{"compound": "Ba2LaRh9", "space_group": "#166", "method": "r²SCAN", "La quadrupolar coupling constant CQ (absolute value) [MHz]": 57.8, "highest La NQR frequency [MHz]": 12.4}
{"compound": "K4FeNp3O12", "space_group": "#229", "method": "HSE06", "calculated energy gap [eV]": 1.82}
{"compound": "Rb2ScF5", "space_group": "#12", "method": "r²SCAN", "bulk modulus divided by modulus of rigidity": 1.77, "vl [km s⁻¹]": 4.01, "speed of sound (transverse waves) [km s⁻¹]": 2.28, "average speed of sound [km s⁻¹]": 2.53, "Debye temp. [K]": 291, "minimum phonon thermal conductivity [W/(m·K)]": 0.71}
{"compound": "PuGeF6", "space_group": "#225", "method": "r²SCAN", "net magnetic moment μ [μ_B/atom]": 0.00}
{"compound": "Mg15Fe", "space_group": "#187", "method": "r²SCAN", "density of states at the Fermi level [per eV per atom]": 0.47}
{"compound": "CoZn7", "space_group": "#225", "method": "r²SCAN", "Co 3d PDOS at EF (states/eV/Co atom)": 1.43, "Zn 3d PDOS at EF (states/eV/Zn atom)": 0.007}
{"compound": "C14 TmOs2", "method": "r²SCAN", "compression modulus [GPa]": 235}
{"compound": "Sr2CuO2Cl2 (strontium copper oxychloride)", "space_group": "#139", "system": "neutral missing Sr atom, supercell of 35 atoms", "method": "optPBE-vdW", "electronic DOS in a window of about ±0.4 eV centered on the Fermi energy [states/eV per atom]": 0.279}
{"compound": "LiMnRuO6", "space_group": "C2", "method": "r²SCAN", "convex hull distance ΔE_hull [meV per atom]": 170, "cohesion energy [eV/atom]": 4.46, "density [g/cm3]": 4.14}
{"compound": "MgNbRh2", "space_group": "#225", "system": "in the MgNbFe2 lattice", "method": "AM05", "electronic DOS in a window of about ±0.2 eV centered on the Fermi energy [states/eV per atom]": 0.679, "⟨vF⟩ [10⁵ m/s]": 3.333}
{"compound": "CaBi2NbO8", "space_group": "#65", "method": "r²SCAN", "Bi quadrupolar coupling constant CQ (absolute value) [MHz]": 169, "highest Bi NQR frequency [MHz]": 27.1, "EFG Vzz (Nb) [×10²¹ V/m²]": 12.4, "niobium electric field gradient (EFG) asymmetry parameter": 0.29, "Nb quadrupolar coupling constant CQ (absolute value) [MHz]": 95.8, "highest Nb NQR frequency [MHz]": 15.9}
{"compound": "Fe6CoPt2", "space_group": "#139", "system": "double counting: fixed, bands: r2scan, kelvin: 600", "method": "r²SCAN+DMFT at 600 K with a fixed double counting, paramagnetic", "paramagnetic DMFT band gap [eV]": 0.0, "largest long-lived local moment along one axis in paramagnetic DMFT [Bohr magnetons]": 2.31, "largest DMFT instantaneous on-site magnetic moment (z component) [Bohr magnetons]": 2.64}
{"compound": "SrPtGe3", "space_group": "#107", "system": "(101) surface plane, outermost layer Ge, subsurface Ge and Pt", "method": "r²SCAN", "work function φ [eV]": 4.62}
{"compound": "PdCu2In", "space_group": "P4/mmm", "system": "neutral Cu-on-Pd antisite, 32-atom cell", "method": "PBEsol", "electronic DOS in a window of about ±0.4 eV centered on the Fermi energy [states/eV per atom]": 0.369}
{"compound": "Sc2Sn3N4", "space_group": "R3m", "method": "r²SCAN+rVV10", "average volume per atom [A^3/atom]": 15.1}
{"compound": "Sr3LaP3", "space_group": "P213", "method": "r²SCAN+rVV10", "EFG Vzz (La) [×10²¹ V/m²]": -3.42, "lanthanum electric field gradient (EFG) asymmetry parameter": 0.00, "La quadrupolar coupling constant CQ (absolute value) [MHz]": 17.1, "highest La NQR frequency [MHz]": 3.65, "EFG Vzz (P) [×10²¹ V/m²]": 2.53, "phosphorus electric field gradient (EFG) asymmetry parameter": 0.19}
{"compound": "KF (potassium fluoride)", "space_group": "#225", "expt.": "shear modulus = 16 GPa, Young's modulus = 42.58 GPa (NaCl structure, polycrystal, 298 K, Voigt-Reuss-Hill average of single-crystal constants, from single-crystal elastic constants), Poisson's ratio = 0.274 (298 K), C11 = 65.6 GPa (single crystal, 300 K), C12 = 14.6 GPa (single crystal, 300 K)", "method": "BEEF-vdW", "aggregate shear modulus [GPa]": 16.1, "isotropic modulus of elasticity E [GPa]": 40.2, "aggregate Poisson's ratio": 0.248, "elastic tensor component C11 [GPa]": 54.9, "elastic tensor component C12 [GPa]": 12.5, "elastic tensor component C13 [GPa]": 12.5}
{"compound": "CsUF6 (cesium hexafluorouranate(V))", "space_group": "#148", "method": "r²SCAN+U", "spin splitting between the valence band edges [eV]": 2.16, "energy of the other spin channel's band edge above the conduction band minimum [eV]": 0.05}
{"compound": "SrLu2O4", "space_group": "Pnma", "system": "O vacancy, site 4c at 0.48 0.25 0.28", "method": "HSE06", "remark": "further charges may be stable", "transition level ε(2+/+) measured from the VBM [eV]": 2.81, "transition level ε(2+/+) measured down from the CBM [eV]": 2.49, "transition level ε(+/0) measured from the VBM [eV]": 3.95, "transition level ε(+/0) measured down from the CBM [eV]": 1.35}
{"compound": "Mn4Fe2GeSi", "space_group": "P-4m2", "system": "at 8 GPa", "method": "PBEsol", "remark": "doubtful", "calculated energy gap [eV]": 0.00}
{"compound": "BaCuRuO5", "space_group": "#2", "method": "r²SCAN", "volume dependence of the magnetic moment, ∂ln m/∂ln V": 0.36, "bulk modulus (K) [GPa]": 64.5}
{"compound": "NbTa2", "space_group": "#227", "method": "PET-MAD-S 1.6 (machine-learned potential)", "min. optical phonon freq. at Γ (imag. as negative) [cm⁻¹]": 77.16}
{"compound": "CaVF4", "space_group": "#15", "method": "r²SCAN+U", "r.m.s. amplitude of vibration of calcium parallel to the a axis at 298 K [angstrom]": 0.085, "rms vibrational amplitude of Ca in the b direction at 298 K [angstrom]": 0.079, "square root of the c-axis mean-square displacement (MSD) of Ca at 298 K [angstrom]": 0.081, "r.m.s. amplitude of vibration of vanadium parallel to the a axis at 298 K [angstrom]": 0.073, "rms vibrational amplitude of V in the b direction at 298 K [angstrom]": 0.081, "square root of the c-axis mean-square displacement (MSD) of V at 298 K [angstrom]": 0.079}
{"compound": "CuIrGeS4", "space_group": "#74", "system": "Si incorporated on the Ge sublattice, on 1 of 4 sublattice sites", "method": "optPBE-vdW", "substitutional energy [eV]": -0.71}